Within DFT (r2SCAN), AcAsO2Ti (space group Cmcm) (remark: metallic, and in good metals electrons carry most of the heat) is found to have a Pugh's ratio B/G of 1.78, a longitudinal acoustic velocity of 5.37 km s⁻¹, a shear-wave speed cs of 3.04 km s⁻¹, a Debye velocity of 3.38 km s⁻¹, a T_Debye of 392 K and a minimal lattice thermal conductivity (k_min) of 0.97 W/m·K.
Mg5Sc6Sn (space group Cmmm) was studied in DFT (r2SCAN) (remark: metallic, and in good metals electrons carry most of the heat), where its Pugh's ratio B/G equals 1.79, its longitudinal acoustic velocity equals 5.64 km s⁻¹, its shear-wave speed cs equals 3.19 km s⁻¹, its Debye velocity equals 3.55 km s⁻¹, its T_Debye equals 372 K and its minimal lattice thermal conductivity (k_min) equals 0.83 W/m·K.
Al2Br7K (space group P21/c) was studied in r2SCAN+rVV10, where its Pugh's ratio B/G equals 2.24, its longitudinal acoustic velocity equals 2.27 km s⁻¹, its shear-wave speed cs equals 1.20 km s⁻¹, its Debye velocity equals 1.34 km s⁻¹, its T_Debye equals 124 K and its minimal lattice thermal conductivity (k_min) equals 0.25 W/m·K.
Within DFT (r2SCAN), Al3Pd2Sr (space group P6/mmm) (remark: metallic, and in good metals electrons carry most of the heat) is found to have a Pugh's ratio B/G of 2.12, a longitudinal acoustic velocity of 5.33 km s⁻¹, a shear-wave speed cs of 2.87 km s⁻¹, a Debye velocity of 3.20 km s⁻¹, a T_Debye of 359 K and a minimal lattice thermal conductivity (k_min) of 0.87 W/m·K.
C4H3O2N2I (space group P21) was studied in r2SCAN+rVV10, where its Pugh's ratio B/G equals 2.22, its longitudinal acoustic velocity equals 3.09 km s⁻¹, its shear-wave speed cs equals 1.64 km s⁻¹, its Debye velocity equals 1.83 km s⁻¹, its T_Debye equals 236 K and its minimal lattice thermal conductivity (k_min) equals 0.66 W/m·K.
Within DFT (r2SCAN), Hf2Rh4Si4Zr (space group Immm) (remark: metallic, and in good metals electrons carry most of the heat) is found to have a Pugh's ratio B/G of 2.06, a longitudinal acoustic velocity of 5.94 km s⁻¹, a shear-wave speed cs of 3.23 km s⁻¹, a Debye velocity of 3.60 km s⁻¹, a T_Debye of 430 K and a minimal lattice thermal conductivity (k_min) of 1.1 W/m·K.
Within DFT (r2SCAN), Nb4FeGe3 (space group I4/mcm) (remark: metallic, and in good metals electrons carry most of the heat) is found to have a Pugh's ratio B/G of 1.94, a longitudinal acoustic velocity of 6.03 km s⁻¹, a shear-wave speed cs of 3.33 km s⁻¹, a Debye velocity of 3.71 km s⁻¹, a T_Debye of 440 K and a minimal lattice thermal conductivity (k_min) of 1.1 W/m·K.
Within r2SCAN+rVV10, MgPtSe2 (space group Immm) is found to have a Pugh's ratio B/G of 1.46, a longitudinal acoustic velocity of 3.15 km s⁻¹, a shear-wave speed cs of 1.88 km s⁻¹, a Debye velocity of 2.08 km s⁻¹, a T_Debye of 219 K and a minimal lattice thermal conductivity (k_min) of 0.48 W/m·K.
Within DFT (r2SCAN), YIn2 (space group I41/amd) (remark: metallic, and in good metals electrons carry most of the heat) is found to have a Pugh's ratio B/G of 1.76, a longitudinal acoustic velocity of 3.90 km s⁻¹, a shear-wave speed cs of 2.22 km s⁻¹, a Debye velocity of 2.46 km s⁻¹, a T_Debye of 249 K and a minimal lattice thermal conductivity (k_min) of 0.54 W/m·K.
Within r2SCAN+rVV10, Bi2CdCs4 (space group R-3m) is found to have a Pugh's ratio B/G of 2.75, a longitudinal acoustic velocity of 1.87 km s⁻¹, a shear-wave speed cs of 0.92 km s⁻¹, a Debye velocity of 1.04 km s⁻¹, a T_Debye of 80 K and a minimal lattice thermal conductivity (k_min) of 0.14 W/m·K.
Within r2SCAN+rVV10, C6H4AgN5 (space group P-1) is found to have a Pugh's ratio B/G of 2.58, a longitudinal acoustic velocity of 3.54 km s⁻¹, a shear-wave speed cs of 1.79 km s⁻¹, a Debye velocity of 2.01 km s⁻¹, a T_Debye of 275 K and a minimal lattice thermal conductivity (k_min) of 0.84 W/m·K.
Within r2SCAN+rVV10, HgO2 (space group Pbca) is found to have a Pugh's ratio B/G of 4.99, a longitudinal acoustic velocity of 3.04 km s⁻¹, a shear-wave speed cs of 1.21 km s⁻¹, a Debye velocity of 1.37 km s⁻¹, a T_Debye of 167 K and a minimal lattice thermal conductivity (k_min) of 0.51 W/m·K.
Au4MgSc2Sr (space group R-3m) was studied in DFT (r2SCAN) (remark: metallic, and in good metals electrons carry most of the heat), where its Pugh's ratio B/G equals 2.30, its longitudinal acoustic velocity equals 3.16 km s⁻¹, its shear-wave speed cs equals 1.66 km s⁻¹, its Debye velocity equals 1.85 km s⁻¹, its T_Debye equals 197 K and its minimal lattice thermal conductivity (k_min) equals 0.46 W/m·K.
OSn (space group P212121) was studied in DFT (r2SCAN), where its Pugh's ratio B/G equals 1.66, its longitudinal acoustic velocity equals 2.81 km s⁻¹, its shear-wave speed cs equals 1.62 km s⁻¹, its Debye velocity equals 1.80 km s⁻¹, its T_Debye equals 199 K and its minimal lattice thermal conductivity (k_min) equals 0.46 W/m·K. As measured, OSn (P4/nmm) has a Debye temperature of 335 K (polycrystal, from elastic constants, ultrasonic pulse-echo speeds of sound).
Ba3Sr2InAl5 (space group P-6m2) was studied in DFT (r2SCAN) (remark: metallic, and in good metals electrons carry most of the heat), where its Pugh's ratio B/G equals 1.62, its longitudinal acoustic velocity equals 3.76 km s⁻¹, its shear-wave speed cs equals 2.19 km s⁻¹, its Debye velocity equals 2.43 km s⁻¹, its T_Debye equals 229 K and its minimal lattice thermal conductivity (k_min) equals 0.45 W/m·K.
Within DFT (r2SCAN), CaPd2Zn3 (space group P6/mmm) (remark: metallic, and in good metals electrons carry most of the heat) is found to have a Pugh's ratio B/G of 2.39, a longitudinal acoustic velocity of 4.59 km s⁻¹, a shear-wave speed cs of 2.38 km s⁻¹, a Debye velocity of 2.66 km s⁻¹, a T_Debye of 306 K and a minimal lattice thermal conductivity (k_min) of 0.78 W/m·K.
Au5K3Pb (space group Imma) was studied in DFT (r2SCAN) (remark: metallic, and in good metals electrons carry most of the heat), where its Pugh's ratio B/G equals 2.71, its longitudinal acoustic velocity equals 2.71 km s⁻¹, its shear-wave speed cs equals 1.35 km s⁻¹, its Debye velocity equals 1.51 km s⁻¹, its T_Debye equals 151 K and its minimal lattice thermal conductivity (k_min) equals 0.34 W/m·K.
Mg4Mo3O12 (space group Pnma) was studied in r2SCAN+U, where its Pugh's ratio B/G equals 1.89, its longitudinal acoustic velocity equals 6.41 km s⁻¹, its shear-wave speed cs equals 3.57 km s⁻¹, its Debye velocity equals 3.98 km s⁻¹, its T_Debye equals 514 K and its minimal lattice thermal conductivity (k_min) equals 1.4 W/m·K.
Within r2SCAN+U, CaNi2O5 (space group Pmmn) is found to have a Pugh's ratio B/G of 2.55, a longitudinal acoustic velocity of 6.29 km s⁻¹, a shear-wave speed cs of 3.19 km s⁻¹, a Debye velocity of 3.57 km s⁻¹, a T_Debye of 454 K and a minimal lattice thermal conductivity (k_min) of 1.3 W/m·K.
Within DFT (r2SCAN), BaGaGeMg2 (space group I4mm) (remark: metallic, and in good metals electrons carry most of the heat) is found to have a Pugh's ratio B/G of 1.24, a longitudinal acoustic velocity of 4.67 km s⁻¹, a shear-wave speed cs of 2.91 km s⁻¹, a Debye velocity of 3.21 km s⁻¹, a T_Debye of 326 K and a minimal lattice thermal conductivity (k_min) of 0.68 W/m·K.
Cr3FeRh4 (space group I4/mmm) was studied in DFT (r2SCAN) (remark: metallic, and in good metals electrons carry most of the heat), where its Pugh's ratio B/G equals 1.76, its longitudinal acoustic velocity equals 5.91 km s⁻¹, its shear-wave speed cs equals 3.36 km s⁻¹, its Debye velocity equals 3.73 km s⁻¹, its T_Debye equals 468 K and its minimal lattice thermal conductivity (k_min) equals 1.2 W/m·K.
TiV2Pd (space group Ama2) was studied in DFT (r2SCAN) (remark: metallic, and in good metals electrons carry most of the heat), where its Pugh's ratio B/G equals 1.96, its longitudinal acoustic velocity equals 5.84 km s⁻¹, its shear-wave speed cs equals 3.22 km s⁻¹, its Debye velocity equals 3.59 km s⁻¹, its T_Debye equals 437 K and its minimal lattice thermal conductivity (k_min) equals 1.1 W/m·K.
Ag3Co4O12Y (space group Im-3) was studied in r2SCAN+U, where its Pugh's ratio B/G equals 1.80, its longitudinal acoustic velocity equals 7.48 km s⁻¹, its shear-wave speed cs equals 4.23 km s⁻¹, its Debye velocity equals 4.70 km s⁻¹, its T_Debye equals 658 K and its minimal lattice thermal conductivity (k_min) equals 2.0 W/m·K.
Within DFT (r2SCAN), Ba2Au3InGe4 (space group P-4m2) (remark: metallic, and in good metals electrons carry most of the heat) is found to have a Pugh's ratio B/G of 2.49, a longitudinal acoustic velocity of 3.45 km s⁻¹, a shear-wave speed cs of 1.77 km s⁻¹, a Debye velocity of 1.98 km s⁻¹, a T_Debye of 206 K and a minimal lattice thermal conductivity (k_min) of 0.48 W/m·K.
Within DFT (r2SCAN), LiS2Sb (space group C2/c) is found to have a Pugh's ratio B/G of 1.81, a longitudinal acoustic velocity of 3.80 km s⁻¹, a shear-wave speed cs of 2.14 km s⁻¹, a Debye velocity of 2.38 km s⁻¹, a T_Debye of 255 K and a minimal lattice thermal conductivity (k_min) of 0.58 W/m·K.
Within r2SCAN+rVV10, Ba3Bi4 (space group Cmcm) (remark: metallic, and in good metals electrons carry most of the heat) is found to have a Pugh's ratio B/G of 2.01, a longitudinal acoustic velocity of 2.74 km s⁻¹, a shear-wave speed cs of 1.50 km s⁻¹, a Debye velocity of 1.67 km s⁻¹, a T_Debye of 146 K and a minimal lattice thermal conductivity (k_min) of 0.28 W/m·K.
Within DFT (r2SCAN), Cs2C3HO3N3·2H2O (space group Imm2) is found to have a Pugh's ratio B/G of 2.57, a longitudinal acoustic velocity of 3.43 km s⁻¹, a shear-wave speed cs of 1.74 km s⁻¹, a Debye velocity of 1.95 km s⁻¹, a T_Debye of 243 K and a minimal lattice thermal conductivity (k_min) of 0.68 W/m·K.
Within r2SCAN+rVV10, CuIn4MnSe8 (space group R3m) (remark: metallic, and in good metals electrons carry most of the heat) is found to have a Pugh's ratio B/G of 3.50, a longitudinal acoustic velocity of 3.93 km s⁻¹, a shear-wave speed cs of 1.79 km s⁻¹, a Debye velocity of 2.02 km s⁻¹, a T_Debye of 207 K and a minimal lattice thermal conductivity (k_min) of 0.50 W/m·K.
CsF5PdRb2 (space group P4/mbm) was studied in DFT (r2SCAN), where its Pugh's ratio B/G equals 2.10, its longitudinal acoustic velocity equals 3.19 km s⁻¹, its shear-wave speed cs equals 1.72 km s⁻¹, its Debye velocity equals 1.92 km s⁻¹, its T_Debye equals 210 K and its minimal lattice thermal conductivity (k_min) equals 0.50 W/m·K.
Na2CoU2(C2O4)6·4H2O (space group P-1) was studied in r2SCAN+U, where its Pugh's ratio B/G equals 2.13, its longitudinal acoustic velocity equals 4.54 km s⁻¹, its shear-wave speed cs equals 2.44 km s⁻¹, its Debye velocity equals 2.72 km s⁻¹, its T_Debye equals 364 K and its minimal lattice thermal conductivity (k_min) equals 1.1 W/m·K.
cubic F3MgRb was studied in DFT (r2SCAN), where its Pugh's ratio B/G equals 1.54, its longitudinal acoustic velocity equals 5.88 km s⁻¹, its shear-wave speed cs equals 3.46 km s⁻¹, its Debye velocity equals 3.84 km s⁻¹, its T_Debye equals 481 K and its minimal lattice thermal conductivity (k_min) equals 1.3 W/m·K.
Within DFT (r2SCAN), BiIn2O6Zn (space group R3) is found to have a Pugh's ratio B/G of 2.86, a longitudinal acoustic velocity of 5.40 km s⁻¹, a shear-wave speed cs of 2.64 km s⁻¹, a Debye velocity of 2.96 km s⁻¹, a T_Debye of 377 K and a minimal lattice thermal conductivity (k_min) of 1.1 W/m·K.